{"formula": "AmCm3(PO4)4", "sg": "Cm", "xc": "r2SCAN", "total magnetic moment [μB per formula unit]": 0.00}
{"formula": "ZnMnO3", "sg": "C2/m", "xc": "r2SCAN+U", "net magnetization [Bohr magnetons per atom]": 0.00}
{"formula": "CsAuCl₃", "sg": "Pm3̄m, no. 221", "xc": "r2SCAN+rVV10", "E_f [eV/atom]": -1.27}
{"formula": "YPt₅Al", "sg": "P4/mmm, no. 123", "xc": "r2SCAN", "density of states at the Fermi level [per eV per atom]": 0.53}
{"formula": "TlTbSe₂", "sg": "R3̄m, no. 166", "xc": "r2SCAN + spin-orbit coupling", "intrinsic Seebeck coefficient at 900 K with DOS scattering [μV K⁻¹]": 765}
{"formula": "NbAu₄", "sg": "I4/mmm, no. 139", "xc": "r2SCAN", "mean atomic volume [Å3/atom]": 17.5}
{"formula": "La₃TiO₆", "sg": "Cmc2₁, no. 36", "xc": "r2SCAN+U", "number of electrons in occupied 2p states per O atom": 4.8, "centre of gravity of the occupied O 2p states with respect to the top of the valence band [eV]": -4.70}
{"formula": "BaMnGe", "sg": "P4/nmm", "expt.": "ordered moment 3.7 μB (for Mn, by neutron diffraction)", "xc": "r2SCAN", "maximum integrated spin magnetization within an atomic sphere [Bohr magnetons]": 4.08}
{"formula": "AcOBr", "sg": "P4/nmm, no. 129", "case": "p-type conduction", "xc": "r2SCAN + spin-orbit coupling", "(PF/τ)_max (300 K, abs(S) ≥ 100 μV/K) [×10¹⁰ W/(m K² s)]": 9.7}
{"formula": "SrYCuS3", "sg": "Cmcm", "xc": "r2SCAN", "E_f [eV/atom]": -1.95}
{"formula": "Sc2HfB6", "sg": "P6/mmm", "case": "(0001) surface", "xc": "r2SCAN", "surface energy [J m⁻²]": 3.47}
{"formula": "Sr₂PbSbO₆", "sg": "P2₁/c, no. 14", "xc": "r2SCAN+rVV10", "E_f [eV/atom]": -2.23}
{"formula": "Ag₂ZnF₄", "sg": "Pbam, no. 55", "xc": "r2SCAN", "electron effective mass [m₀]": 0.48}
{"formula": "IrV₃O₉", "sg": "C2/c, no. 15", "case": "hydrogen interstitial", "xc": "DD-RSH-CAM", "E(+1/0) - E_VBM [eV]": 0.15, "E_CBM - E(+1/0) [eV]": 2.32}
{"formula": "La₂(SeO₄)₃", "sg": "R3̄c, no. 167", "xc": "r2SCAN", "La-projected ⟨ωph⟩ [1/cm]": 134, "Se-projected ⟨ωph⟩ [1/cm]": 344, "O-projected ⟨ωph⟩ [1/cm]": 412}
{"formula": "SmCrGe₃(101̄0)", "sg": "P6₃/mmc, no. 194", "case": "top layer Ge, then Sm", "xc": "r2SCAN", "work function Φ [eV]": 4.46}
{"formula": "Bi₂Sn₂S₅", "sg": "P3̄m1, no. 164", "xc": "r2SCAN + spin-orbit coupling", "SOC-corrected r2SCAN band gap [eV]": 0.14}
{"formula": "LaHfAu₂Ga₂", "sg": "P6̄m2, no. 187", "xc": "LDA+SOC", "mean density of states in a window of roughly ±0.2 eV centred on EF [states/eV per atom]": 0.692}
{"formula": "Ba2Ca2Bi2S", "sg": "I4/mmm", "xc": "r2SCAN+rVV10", "Pugh's ductility index (B/G)": 1.48, "compressional wave velocity [km s⁻¹]": 3.62, "sound velocity vT (shear mode) [km s⁻¹]": 2.16, "average sound velocity [km s⁻¹]": 2.39, "Debye temperature [K]": 215, "minimum lattice thermal conductivity [W/m-K]": 0.41}
{"formula": "BaSr₂CaSe₄", "sg": "P2/m, no. 10", "xc": "HSE06", "mean atomic volume [Å3/atom]": 31.2}
{"formula": "CaNiGeH", "sg": "P4/nmm", "xc": "r2SCAN", "wavelength of the dip in R(λ) [nm]": 480, "reflectance at the local minimum of the reflection spectrum [%]": 31}
{"formula": "TiMg₂", "sg": "P6/mmm, no. 191", "xc": "HSE06", "lowest optical phonon frequency at Γ (imaginary shown as negative) [1/cm]": 43.43}
{"formula": "Li₂CeCuCl₈", "sg": "P1̄, no. 2", "xc": "r2SCAN+rVV10", "mean atomic volume [Å3/atom]": 22.8}
{"formula": "MgMo₂O₇", "sg": "P2₁/c, no. 14", "case": "neutral molybdenum vacancy, site 4e at 0.29 0.13 0.13, Mo-rich", "xc": "r2SCAN", "change in net magnetic moment [Bohr magnetons]": 0.0}
{"formula": "Li₃BiMnO₆", "sg": "C2, no. 5", "xc": "r2SCAN+U", "electron effective mass along b [m₀]": 0.78, "me* (⊥ bc) [m₀]": 1.0, "electron effective mass me* along the c direction [m₀]": 3.1}
{"formula": "Ca₃Mg₂Cu₂P₄", "sg": "P3̄m1, no. 164", "xc": "r2SCAN", "hull distance [meV/atom]": 16, "E_coh [eV/atom]": 3.87, "ρ_calc [g/cm³]": 3.22}
{"formula": "Sc2H2Br3Cl", "sg": "P3m1", "xc": "HSE06", "calculated direct gap Eg^dir [eV]": 3.73, "calculated band gap with SOC [eV]": 3.63}
{"formula": "ThTlTe2Cl", "sg": "P-1", "case": "Br substituting for Cl, 1 in 6", "xc": "B3PW91", "calculated largest eigenvalue gap in the neighborhood of the Fermi level [eV]": 2.555, "calculated energy gap between occupied and unoccupied states [eV]": 2.555}
{"formula": "Ca₅Y₃Mn₃Ti₅O₂₄", "sg": "P1, no. 1", "xc": "r2SCAN+U", "electron effective mass [m₀]": 2.30}
{"formula": "fcc gold(111) on a cubic xenon(111) substrate", "xc": "r2SCAN+rVV10", "remark": "this method failed a lab check: work of separation", "work per unit area to separate the interface into two free surfaces [J m⁻²]": 0.259}
{"formula": "α-HfMo₂O₈", "case": "substitutional fluorine on the oxygen site, site 12i at 0.05 0.36 0.8", "xc": "r2SCAN+rVV10 with HSE06 band edges", "remark": "further charges may be stable", "zero-phonon line for hole capture in charge state 0 [eV]": 3.76, "lattice relaxation energy for hole capture by the 0 charge state [eV]": 0.95, "average vibrational quantum for hole capture by a center of charge 0 [meV]": 87, "luminescence band maximum for radiative capture of a hole by the defect with charge 0 [eV]": 2.81, "full width at half maximum of the emission band at room temperature for hole capture at charge 0 [eV]": 0.70}
{"formula": "Ba₂GeO₄", "sg": "P2₁/c, no. 14", "case": "germanium vacancy", "xc": "r2SCAN with HSE06 band edges", "remark": "further charges may be stable", "no. of unpaired e⁻ (charge -4)": 0.00}